CrRuRh2 (space group Pmm2) / r2SCAN+SOC / MAE per unit volume: 0.34 MJ/m³ / magnetic anisotropy energy (MAE): 0.11 meV per magnetic atom
CrPd6Sn (space group P4/mmm) / r2SCAN+SOC / MAE per unit volume: 0.31 MJ/m³ / magnetic anisotropy energy (MAE): 0.24 meV per magnetic atom
C10H10Cl4MnN2 (space group C2/c) / r2SCAN+SOC / MAE per unit volume: 0.011 MJ/m³ / magnetic anisotropy energy (MAE): 0.020 meV per magnetic atom
Ba2FeN2 (space group C2/m) / r2SCAN+SOC / MAE per unit volume: 0.31 MJ/m³ / magnetic anisotropy energy (MAE): 0.20 meV per magnetic atom
Cr2RuRh (space group Cm) / r2SCAN+SOC / MAE per unit volume: 1.10 MJ/m³
Fe2SnI8 (space group C2/m) / r2SCAN+SOC / MAE per unit volume: 0.20 MJ/m³ / magnetic anisotropy energy (MAE): 0.28 meV per magnetic atom
MnRuZn2 (space group P4/mmm) / r2SCAN+SOC / MAE per unit volume: 2.50 MJ/m³ / magnetic anisotropy energy (MAE): 0.85 meV per magnetic atom / magnetic anisotropy field HK: 6.5 T / magnetic hardness parameter κ: 1.84 / upper limit of the energy product: 184 kJ/m³ / μ₀M_spin: 0.96 T
Ti4MnIr5 (space group P4/mmm) / r2SCAN+SOC / MAE per unit volume: -6.08 MJ/m³ / magnetic anisotropy energy (MAE): -5.6 meV per magnetic atom / μ₀M_spin: 0.40 T
MnRh6Pt (space group P4/mmm) / r2SCAN+SOC / MAE per unit volume: -0.98 MJ/m³ / magnetic anisotropy energy (MAE): -0.68 meV per magnetic atom
AgMnOSe (space group P4/nmm) / r2SCAN+SOC / MAE per unit volume: 0.62 MJ/m³ / magnetic anisotropy energy (MAE): 0.29 meV per magnetic atom
CoNi2Ir (space group Cm) / r2SCAN+SOC / MAE per unit volume: 6.47 MJ/m³ / magnetic anisotropy energy (MAE): 0.63 meV per magnetic atom / magnetic anisotropy field HK: 17 T / magnetic hardness parameter κ: 2.94 / upper limit of the energy product: 187 kJ/m³ / μ₀M_spin: 0.97 T
CuMnS2 (space group R3m) / r2SCAN+SOC / MAE per unit volume: 0.12 MJ/m³
CrCo3Ir12 (space group P4/mmm) / r2SCAN+SOC / MAE per unit volume: -9.71 MJ/m³ / magnetic anisotropy energy (MAE): -3.3 meV per magnetic atom / μ₀M_spin: 0.08 T
Na2MnCr2Se6 (space group C2/m) / r2SCAN+SOC / MAE per unit volume: 0.073 MJ/m³ / magnetic anisotropy energy (MAE): 0.037 meV per magnetic atom / μ₀M_spin: 0.43 T
CsCr(SO4)2 (space group P-3) / r2SCAN+SOC / MAE per unit volume: 0.0020 MJ/m³ / magnetic anisotropy energy (MAE): 0.0022 meV per magnetic atom / μ₀M_spin: 0.19 T [measured: saturation moment per atom = 0.25 μB (powder, 1.8 K, magnetisation against field)]
Nb3CrFe8 (space group R3m) / r2SCAN+SOC / MAE per unit volume: 0.74 MJ/m³ / magnetic anisotropy energy (MAE): 0.083 meV per magnetic atom / magnetic anisotropy field HK: 1.3 T / magnetic hardness parameter κ: 0.69 / upper limit of the energy product: 395 kJ/m³ / μ₀M_spin: 1.41 T
MnRhZn6 (space group P-6m2) / r2SCAN+SOC / MAE per unit volume: -0.13 MJ/m³ / magnetic anisotropy energy (MAE): -0.087 meV per magnetic atom / μ₀M_spin: 0.38 T
MnNi2PdN (space group P4/mmm) / r2SCAN+SOC / MAE per unit volume: -2.75 MJ/m³ / magnetic anisotropy energy (MAE): -0.32 meV per magnetic atom / μ₀M_spin: 1.03 T
Ni12PtGa3 (space group P4/mmm) / r2SCAN+SOC / MAE per unit volume: -3.00 MJ/m³ / magnetic anisotropy energy (MAE): -0.26 meV per magnetic atom / μ₀M_spin: 0.37 T
C9H3FMn2O6 (space group C2/c) / r2SCAN+SOC / MAE per unit volume: 0.012 MJ/m³ / magnetic anisotropy energy (MAE): 0.0088 meV per magnetic atom